Computed values

Task: estimate the DFT (r2SCAN) result for orthorhombic SrCa2Ir (Cmcm, #63).
Answer: ρ_calc 4.80 g cm⁻³, energy relative to competing phases 26 meV atom⁻¹, cohesive energy per atom 3.54 eV per atom and DOS(E_F) 0.55 per eV per atom

Task: estimate the DFT (r2SCAN) result for tetragonal MoCrAl (I4mm, #107).
Answer: modulus of elasticity in shear 107 GPa, E 262 GPa, Poisson's coefficient ν 0.22, ρ_calc 6.78 g cm⁻³, B 159 GPa and universal anisotropy factor A_U 0.14

Task: estimate the r²SCAN with HSE06 band edges result for antisite Si on the Li sublattice in wurtz-stannite Li2CdSiS4 (growth conditions most conducive to defect formation).
Answer: E_form (E_F at midgap) 2.16 eV

Task: estimate the HSE06 with spin–orbit coupling result for hexagonal BaCuSb (P6_3/mmc, #194).
Answer: intrinsic a-axis conductivity per unit relaxation time (σ_a/τ) at T = 300 K 2.2 ×10¹⁸ per Ω m s, intrinsic a-axis conductivity per unit relaxation time (σ_a/τ) at T = 600 K 4.8 ×10¹⁸ per Ω m s, intrinsic a-axis conductivity per unit relaxation time (σ_a/τ) at T = 900 K 8.1 ×10¹⁸ per Ω m s, c-axis electrical conductivity per relaxation time σ/τ of the undoped material at 300 K 0.58 ×10¹⁸ per Ω m s, c-axis electrical conductivity per relaxation time σ/τ of the undoped material at 600 K 1.3 ×10¹⁸ per Ω m s and c-axis electrical conductivity per relaxation time σ/τ of the undoped material at 900 K 2.3 ×10¹⁸ per Ω m s

Task: estimate the hybrid DFT (HSE06) result for monoclinic YNbO4 (P2/c, #13).
Answer: calculated electronic band gap 5.0 eV
As measured, YNbO4 (monoclinic fergusonite, C2/c) has a band gap of 4.55 eV (powder, UV-vis diffuse reflectance).

Q: What does hybrid DFT (HSE06) give for tetragonal SrPb3O4 (I4mm, #107) (remark: doubtful: it includes the strain energy of another functional's geometry)?
A: The heat of formation is -1.4 eV per atom.

Task: estimate the DFT (r2SCAN) result for Fe5Ni3 (Cmmm).
Answer: magnetic moment 2.1 μB per atom
Experimentally, Fe0.625Ni0.375 (alloy) has a saturation moment per atom of 1.914 μB (2 K, mean moment, mainly fcc).

Q: What does DFT (r2SCAN) give for trigonal Sc3RhCu2 (P-3m1, #164)?
A: The cell volume per atom is 17 Å³/atom.

Task: estimate the r²SCAN, from the optical spectrum result for hexagonal La4InO3 (P6_3/mmc, #194).
Answer: free-carrier plasma frequency ω_p 2.91 eV

Q: What does r²SCAN+U give for cubic Sr2NiO4 (Fd-3m, #227)?
A: The unscreened plasma frequency is 1.08 eV, the rms Fermi velocity ⟨v_F²⟩^(1/2) is 1.11 ×10⁵ m/s, the product of resistivity and mean free path is 56.3 ×10⁻¹⁶ Ω m² and the current spin polarisation P is -100 %.

Q: What does DFT (r2SCAN) give for rhombohedral MgRh2RuO6 (R3, #146)?
A: The hole eff. mass (ab plane) is 7.6 mₑ and the c-axis hole mass m_h,c is 2.7 mₑ.

Q: What does GFN1-xTB (tight binding) give for rhombohedral Ge9C (R3m, #160) (+1.6% [0001] uniaxial strain, lateral dimensions fixed)?
A: The DOS within ~0.2 eV of E_F is 0.123 states/eV per atom, the elastic strain energy is 2.458 meV atom⁻¹ and the longitudinal stress in uniaxial tension (+) or compression (−) is 2.231 GPa.

Q: What does DFT (r2SCAN) give for orthorhombic perovskite ZnGeO3?
A: The electric field gradient V_zz at Zn is -4.52 ×10²¹ V/m², the electric field gradient asymmetry η at the zinc nucleus is 0.20, the abs(C_Q) for Zn is 13.3 MHz, the highest zero-field quadrupole resonance frequency of the Zn nuclei is 3.97 MHz, the electric field gradient V_zz at Ge is 3.31 ×10²¹ V/m² and the electric field gradient asymmetry η at the germanium nucleus is 0.92.

Q: What does hybrid DFT (HSE06) give for a random alloy of HfSe0.75S2.25 (P21/m)?
A: The bandgap to the lowest conduction state at the zone-edge wave vector (0.5, 0, 0) is 1.91 eV and the bandgap to the lowest conduction state at the zone-edge wave vector (0.5, 0, −0.5) is 1.94 eV.

Q: What does DFT (r2SCAN) give for a (041) slab of orthorhombic Sc2Pt4Al3 (Cmce, #64)?
A: The surface energy σ is 1.6 J m⁻².

Task: estimate the N12-SX result for a two-dimensional crystal of Sc2Se3 (180°-twisted bilayer with Se directly above non-interfacial Se).
Answer: calculated minimum vertical band gap 2.861 eV